formula  space group  method  result  lab value
Cd2Br3Cl  Pm  r²SCAN+rVV10 shifted to the HSE06 gap  zero-frequency electronic refractive index 1.96; clamped-ion dielectric permittivity ε(∞) 3.82; real refractive index (589 nm) 2.00; Δn (long-wavelength limit) 0.032; birefringence Δn at 589 nm 0.034; reciprocal dispersive power 28  -
AlScSr2S5  Cmc21  r²SCAN shifted to the HSE06 gap  zero-frequency electronic refractive index 2.25; clamped-ion dielectric permittivity ε(∞) 5.06; real refractive index (589 nm) 2.35; Δn (long-wavelength limit) 0.040; birefringence Δn at 589 nm 0.051; reciprocal dispersive power 17  -
PuTlCl5  C2/c  r²SCAN+rVV10 shifted to the HSE06 gap  zero-frequency electronic refractive index 1.96; clamped-ion dielectric permittivity ε(∞) 3.84; real refractive index (589 nm) 2.06; Δn (long-wavelength limit) 0.092; birefringence Δn at 589 nm 0.121; lowest photon energy with direct absorption coefficient α_dir ≥ 1 μm⁻¹ 2.33 eV  -
VZn2Tl3F9  P-3m1  r²SCAN+U shifted to the HSE06 gap  zero-frequency electronic refractive index 1.81; clamped-ion dielectric permittivity ε(∞) 3.29; real refractive index (589 nm) 1.85; Δn (long-wavelength limit) 0.000; birefringence Δn at 589 nm 0.001; lowest photon energy with direct absorption coefficient α_dir ≥ 1 μm⁻¹ 4.12 eV  -
Sn2CrBaCl8  P-1  r²SCAN+U+rVV10 shifted to the HSE06 gap  zero-frequency electronic refractive index 1.88; clamped-ion dielectric permittivity ε(∞) 3.53; real refractive index (589 nm) 1.93; Δn (long-wavelength limit) 0.047; birefringence Δn at 589 nm 0.050; reciprocal dispersive power 26  -
NpCaNa2O4  P2/m  r²SCAN shifted to the HSE06 gap  zero-frequency electronic refractive index 1.83; clamped-ion dielectric permittivity ε(∞) 3.34; real refractive index (589 nm) 1.87; Δn (long-wavelength limit) 0.134; birefringence Δn at 589 nm 0.163; reciprocal dispersive power 28  -
double perovskite CuBiCs2Br6  -  r²SCAN shifted to the HSE06 gap+SOC  zero-frequency electronic refractive index 2.39; clamped-ion dielectric permittivity ε(∞) 5.71; real refractive index (589 nm) 3.01; lowest photon energy with direct absorption coefficient α_dir ≥ 1 μm⁻¹ 2.19 eV; calculated absorption onset energy minus bandgap 0.72 eV; lowest photon energy with direct absorption coefficient α_dir ≥ 10 μm⁻¹ 2.41 eV  -
Rb2PtCl6  Fm-3m  r²SCAN+rVV10 shifted to the HSE06 gap  zero-frequency electronic refractive index 1.91; clamped-ion dielectric permittivity ε(∞) 3.65; real refractive index (589 nm) 1.98; reciprocal dispersive power 18; lowest photon energy with direct absorption coefficient α_dir ≥ 1 μm⁻¹ 3.64 eV; calculated absorption onset energy minus bandgap 0.48 eV  refractive index 1.817 (powder, at 589 nm, grain immersion in white light)
Ag3LiNa2Cl6  C2/m  r²SCAN shifted to the HSE06 gap  zero-frequency electronic refractive index 1.81; clamped-ion dielectric permittivity ε(∞) 3.28; real refractive index (589 nm) 1.84; Δn (long-wavelength limit) 0.002; birefringence Δn at 589 nm 0.003; reciprocal dispersive power 39  -
TiSr4N4  P-1  r²SCAN shifted to the HSE06 gap  zero-frequency electronic refractive index 2.38; clamped-ion dielectric permittivity ε(∞) 5.69; real refractive index (589 nm) 2.62; Δn (long-wavelength limit) 0.073; birefringence Δn at 589 nm 0.151; lowest photon energy with direct absorption coefficient α_dir ≥ 1 μm⁻¹ 2.34 eV  -
TaFrCl6  C2/c  r²SCAN+rVV10 shifted to the HSE06 gap  zero-frequency electronic refractive index 1.93; clamped-ion dielectric permittivity ε(∞) 3.72; real refractive index (589 nm) 2.00; Δn (long-wavelength limit) 0.011; birefringence Δn at 589 nm 0.014; reciprocal dispersive power 17  -
VAlCe2O6  P21/c  r²SCAN+U shifted to the HSE06 gap  zero-frequency electronic refractive index 2.09; clamped-ion dielectric permittivity ε(∞) 4.35; real refractive index (589 nm) 2.15; Δn (long-wavelength limit) 0.054; birefringence Δn at 589 nm 0.075; reciprocal dispersive power 17  -
YTiO3  Cc  r²SCAN+U shifted to the HSE06 gap  zero-frequency electronic refractive index 2.32; clamped-ion dielectric permittivity ε(∞) 5.38; real refractive index (589 nm) 2.59; Δn (long-wavelength limit) 0.310; birefringence Δn at 589 nm 0.581; lowest photon energy with direct absorption coefficient α_dir ≥ 1 μm⁻¹ 1.87 eV  YTiO3 (Pnma): electronic permittivity 4.1 (along a, 25 K, far-infrared ellipsometry)
CdMgPbCl6  P-31c  r²SCAN shifted to the HSE06 gap+SOC  zero-frequency electronic refractive index 1.91; clamped-ion dielectric permittivity ε(∞) 3.65; real refractive index (589 nm) 1.97; Δn (long-wavelength limit) 0.011; birefringence Δn at 589 nm 0.010; reciprocal dispersive power 22  -
C14H19BF2O3  P-1  r²SCAN+rVV10 shifted to the HSE06 gap  zero-frequency electronic refractive index 1.64; clamped-ion dielectric permittivity ε(∞) 2.70; real refractive index (589 nm) 1.67; Δn (long-wavelength limit) 0.149; birefringence Δn at 589 nm 0.179; reciprocal dispersive power 36  -
KFe3(SO4)2(OH)6  R-3m  r²SCAN+U shifted to the HSE06 gap  zero-frequency electronic refractive index 1.75; clamped-ion dielectric permittivity ε(∞) 3.07; real refractive index (589 nm) 1.80; Δn (long-wavelength limit) 0.057; birefringence Δn at 589 nm 0.073; reciprocal dispersive power 22  refractive index 1.82 (jarosite, at 589 nm), size of the birefringence 0.105 (jarosite, at 589 nm)